CaGaGeH in P3m1, #156 by DFT-PBEsol → volume 17.0 Å³/atom [experiment: volume = 17.90 Å³/atom (diffraction)]
Ba2Sr2TeSe3 in P4mm, 2 + 2 superlattice by PET-OMat-S (machine-learned potential) → volume 36.4 Å³/atom
TaVN₂ in P6̄m2, #187 by DFT-PBEsol → volume 9.6 Å³/atom
GeSiAs2O in Cc by MACE-MPA-0 (machine-learned potential) → volume 21.8 Å³/atom
Lu₂BiS₃Cl₃ in Pmmn, #59 by r2SCAN+D4 → volume 26.6 Å³/atom
ZrPtGe in Pnma, #62 by hybrid DFT (HSE06) → volume 17.0 Å³/atom [experiment: volume = 16.91 Å³/atom (295 K, diffraction)]
Ca₂Cu₇S₈ in R3̄m, #166, no spin by DFT (r2SCAN) → volume 16.9 Å³/atom
Ni₃AlB in Pm3̄m, #221 by DFT (r2SCAN) → volume 10.7 Å³/atom
Ni₃TeO₆ in P1, #1 by r2SCAN+U → volume 10.6 Å³/atom [experiment: Ni3TeO6 (R3): volume = 10.37 Å³/atom (292 K, diffraction)]
MoTeO₅ in P2₁, #4 by r2SCAN+rVV10 → volume 14.9 Å³/atom
InAl₂N₃ in P3m1, #156, +1.5% biaxial strain in the (0001) plane by PET-MAD-S 1.6 (machine-learned potential) → volume 12.4 Å³/atom
Ta3V in Fm-3m by PET-OMAD-S (machine-learned potential) → volume 16.6 Å³/atom
GeSb₄Te₄ in P3̄m1, #164 by DFT-PBE → volume 31.8 Å³/atom
CaGeSi in P3m1, #156 by DFT (r2SCAN) → volume 22.2 Å³/atom
CoRhPt₂Sn₄ in P2/m, #10 by DFT (r2SCAN) → volume 19.1 Å³/atom
Zn3Pt3Si2 in Pmmm, at 8 GPa by DFT (LDA) → volume 13.2 Å³/atom